{"formula": "sulvanite-type Cu3TaSe4", "sg": "P-43m", "xc": "DFT-HSE06", "cell volume per atom [Å³ per atom]": 23.8}
{"formula": "AgCu2", "sg": "I4/mmm, tetragonal", "xc": "DFT-r2SCAN", "cell volume per atom [Å³ per atom]": 13.5}
{"formula": "Pd3Al", "sg": "Pm-3m, cubic", "xc": "mBEEF", "cell volume per atom [Å³ per atom]": 14.2}
{"formula": "ZrPdAl", "sg": "P-62m, hexagonal", "xc": "DFT-r2SCAN", "cell volume per atom [Å³ per atom]": 17.7}
{"formula": "La5ZnTe4", "sg": "I4/m, tetragonal", "xc": "r²SCAN+rVV10", "cell volume per atom [Å³ per atom]": 33.1}
{"formula": "Ta3Te2", "sg": "I4/mmm, tetragonal", "xc": "rev-vdW-DF2", "cell volume per atom [Å³ per atom]": 22.4}
{"formula": "Zr2Pd2LiAg", "sg": "Amm2, orthorhombic", "xc": "DFT (LDA)", "cell volume per atom [Å³ per atom]": 16.8}
{"formula": "Fe6Al2O", "sg": "Fm-3m, cubic", "xc": "DFT-r2SCAN", "remark": "doubtful", "cell volume per atom [Å³ per atom]": 12.1}
{"formula": "PdIrGe", "sg": "P6_3mc, hexagonal", "xc": "r²SCAN+D3(BJ)-ATM", "cell volume per atom [Å³ per atom]": 15.1}
{"formula": "NbV5C4", "sg": "P4/m", "xc": "DFT-PBEsol", "cell volume per atom [Å³ per atom]": 9.6}
{"formula": "BaIrGe2", "sg": "R-3m, rhombohedral", "xc": "optB86b-vdW+U", "cell volume per atom [Å³ per atom]": 23.0}
{"formula": "In3SbTe2", "sg": "Immm", "case": "at 0.5 GPa", "xc": "DFT-PBEsol", "cell volume per atom [Å³ per atom]": 28.2}
{"formula": "ordered Ta3W0.5Mo0.5", "sg": "I4/mmm, tetragonal", "case": "+1% (110) biaxial strain", "xc": "EAM (force field)", "cell volume per atom [Å³ per atom]": 17.5}
{"formula": "ScMnOs", "sg": "Imma", "xc": "DFT-r2SCAN", "cell volume per atom [Å³ per atom]": 16.3}
{"formula": "ZnIn2Ga2", "sg": "P4/mbm, tetragonal", "xc": "DFT-r2SCAN", "cell volume per atom [Å³ per atom]": 21.4}
{"formula": "LaGd2Mg3CdIn2", "sg": "Amm2, orthorhombic", "xc": "DFT-r2SCAN", "cell volume per atom [Å³ per atom]": 26.7}
{"formula": "Ba2Cu3O6", "sg": "P2/m, monoclinic", "xc": "DFT-r2SCAN", "cell volume per atom [Å³ per atom]": 15.7}
{"formula": "La2Cd2AsPO2", "sg": "P4mm, tetragonal", "xc": "DFT-r2SCAN", "cell volume per atom [Å³ per atom]": 20.4}
{"formula": "LiMnSb", "sg": "P4/nmm", "xc": "DFT-r2SCAN", "cell volume per atom [Å³ per atom]": 22.5}
{"formula": "Ni2AuCd", "sg": "P4/mmm", "case": "+0.5% uniaxial strain along [100]", "xc": "DFT-r2SCAN", "cell volume per atom [Å³ per atom]": 14.2}
{"formula": "LaGa3", "sg": "Pmmn, orthorhombic", "xc": "HSE12s", "cell volume per atom [Å³ per atom]": 21.8}
{"formula": "Al5AsSe4", "sg": "Immm, orthorhombic", "xc": "DFT-r2SCAN", "cell volume per atom [Å³ per atom]": 19.6}
{"formula": "Mg3BiAs2P", "sg": "P63/mmc", "xc": "r²SCAN+rVV10", "cell volume per atom [Å³ per atom]": 23.9}
{"formula": "CsInW2O8", "sg": "P-3m1, trigonal", "case": "-2% (10-10) biaxial strain", "xc": "DFT-r2SCAN", "cell volume per atom [Å³ per atom]": 19.8}
{"formula": "NaLiHgSiSe4", "sg": "I-4, tetragonal", "xc": "HISS", "cell volume per atom [Å³ per atom]": 25.8}
{"formula": "GeSn3S7Se", "sg": "R3m", "xc": "MACE-MPA-0 (machine-learned potential)", "cell volume per atom [Å³ per atom]": 23.3}
{"formula": "BaHfS3", "sg": "R-3", "xc": "DFT-HSE06", "cell volume per atom [Å³ per atom]": 26.7}
{"formula": "Sc2MgO", "sg": "P6_3/mmc, hexagonal", "xc": "r²SCAN+rVV10", "cell volume per atom [Å³ per atom]": 17.3}
{"formula": "magnesium selenate (MgSeO4)", "sg": "I-4, tetragonal", "case": "-0.75% (001) biaxial strain", "xc": "MS0", "cell volume per atom [Å³ per atom]": 18.4}
{"formula": "ordered Sn0.25Ge0.5Si0.25Se2", "sg": "P-4, tetragonal", "case": "+1% (100) biaxial strain", "xc": "DFT-PBEsol", "cell volume per atom [Å³ per atom]": 27.9}
{"formula": "PdSe", "sg": "P63mc", "experimental value": "PdSe (P42/mbc): volume 19.50 Å³/atom (153 K, diffraction)", "xc": "vdW-DF3-opt2", "cell volume per atom [Å³ per atom]": 21.9}
{"formula": "Cs2P3", "sg": "Fmmm, orthorhombic", "experimental value": "volume 35.29 Å³/atom (diffraction)", "xc": "DFT-r2SCAN", "cell volume per atom [Å³ per atom]": 36.3}